First-principles data

With OFR2, we obtain for La3CoSn [Pm-3m] (+0.8% biaxial strain in the (111) plane) a mean atomic volume of 28.9 Å3/atom.
Calculations on ZnNbVO6 [Cm] (-1% uniaxial strain along [100]) with r²SCAN yield a mean atomic volume of 11.6 Å3/atom.
When unstrained CdTe (F-43m) is measured, the volume is 34.01 Å³/atom (diffraction). With MACE-MPA-0+D3(BJ) (machine-learned potential), we obtain for wurtzite CdTe [P6₃mc, no. 186] (-1.6% biaxial strain in the (10-10) plane) a mean atomic volume of 34.7 Å3/atom.
With r²SCAN, we obtain for ordered Ba₀.₅Sr₁.₅In [Pmc2₁, no. 26] a mean atomic volume of 41.1 Å3/atom.
In experiments on RbH (Fm-3m), the volume is 27.35 Å³/atom (298 K, diffraction). With DFT-LDA, we obtain for RbH [R3m] a mean atomic volume of 24.1 Å3/atom.
With r2SCAN+rVV10, we obtain for U₃ZrSb₅ [P6₃/mcm, no. 193] a mean atomic volume of 26.0 Å3/atom.
With r²SCAN, we obtain for V₂Ru₅Ir [Cm, no. 8] a mean atomic volume of 13.5 Å3/atom.
As measured, ScOF (P21/c) has a volume of 11.46 Å³/atom (diffraction). With r2SCAN+rVV10, we obtain for ScOF [Pmmn, no. 59] a mean atomic volume of 11.5 Å3/atom.
With r²SCAN, we obtain for Na2Pd3Sn5 [Pnma] a mean atomic volume of 21.8 Å3/atom.
With r²SCAN, we obtain for HfFeCo2B [P4/mmm] a mean atomic volume of 11.3 Å3/atom.
Calculations on TaMoRuPt [Pmmm, no. 47] with r²SCAN yield a mean atomic volume of 15.3 Å3/atom.
With r²SCAN, we obtain for Cu₄ZnAl [P3m1, no. 156] a mean atomic volume of 12.2 Å3/atom.